Sn2Sb2PoTe4 (P-3m1, No. 164) by optB86b-vdW → volume 32.8 Å³/atom
B2 ZrRu (Pm-3m), +3% biaxial strain in the (001) plane by WC → volume 17.7 Å³/atom [measured: unstrained ZrRu (Pm-3m): volume 17.21 Å³/atom (diffraction)]
delafossite CuRhO2 (R-3m) by DFT-PBE → volume 12.1 Å³/atom [measured: volume 11.71 Å³/atom (diffraction)]
WMoGe2Si2 (P4mm) by MACE-MPA-0 (machine-learned potential) → volume 14.4 Å³/atom
AlInN2 (R3m, No. 160) by DFT-r2SCAN → volume 12.9 Å³/atom
cesium dicyanamide (C2, No. 5) by r²SCAN+rVV10 → volume 15.6 Å³/atom
K4CuCl3 (Pm-3m) by r²SCAN+rVV10 → volume 31.6 Å³/atom
BiAg2Cs (R-3m, No. 166) by r²SCAN+rVV10 → volume 34.6 Å³/atom
LiNb2O4H (R-3m) by rev-vdW-DF2 → volume 9.4 Å³/atom
phosphorus pentachloride (Pbcm, No. 57) by r²SCAN+D4 → volume 26.8 Å³/atom
AlGaAs2 (P3m1, No. 156), +3.6% uniaxial strain along [0001] by revTPSS → volume 23.4 Å³/atom
ZrSiC2 (R3m, No. 160) by PET-OMat-S (machine-learned potential) → volume 13.5 Å³/atom
potassium bismuth sulfide (P21/c, No. 14) by r²SCAN+rVV10 → volume 27.5 Å³/atom [measured: KBiS2 (R-3m): volume 27.18 Å³/atom (293 K, diffraction)]
CaTe3 (P-3m1, No. 164) by r²SCAN+rVV10 → volume 32.1 Å³/atom
Na3BN2 (P21/c, No. 14), +0.8% biaxial strain in the (100) plane by DFT-r2SCAN → volume 13.7 Å³/atom [measured: unstrained Na3BN2 (P21/c): volume 13.87 Å³/atom (diffraction)]
Li2BC2 (I4/mmm, No. 139) by SevenNet-l3i5 (machine-learned potential) → volume 8.6 Å³/atom
Ru3NaCsAs3 (P4mm, No. 99) by r²SCAN+rVV10 → volume 22.2 Å³/atom
aluminium phosphide (P42/mnm, No. 136) by DFT-r2SCAN → volume 21.5 Å³/atom
Mn3LiO4 (P-4m2, No. 115) by DFT-r2SCAN → volume 9.7 Å³/atom
Al2GaN3 (I4/mmm) by rev-vdW-DF2 → volume 8.9 Å³/atom
BiPbRh2Cs (I4mm, No. 107) by DFT-r2SCAN → volume 29.8 Å³/atom
alpha-aluminum, +1.5% biaxial strain in the (001) plane by PET-MAD-S 1.6 (machine-learned potential) → volume 16.1 Å³/atom [measured: unstrained Al (Fm-3m): volume 16.41 Å³/atom (diffraction)]
CsCl-type ZnY, +1% biaxial strain in the (001) plane by DFT-PBE → volume 22.7 Å³/atom [measured: unstrained ZnY (Pm-3m): volume 22.90 Å³/atom (diffraction)]
PtRb2Se2 (Immm, No. 71) by PET-OMat-S+D3(BJ) (machine-learned potential) → volume 28.8 Å³/atom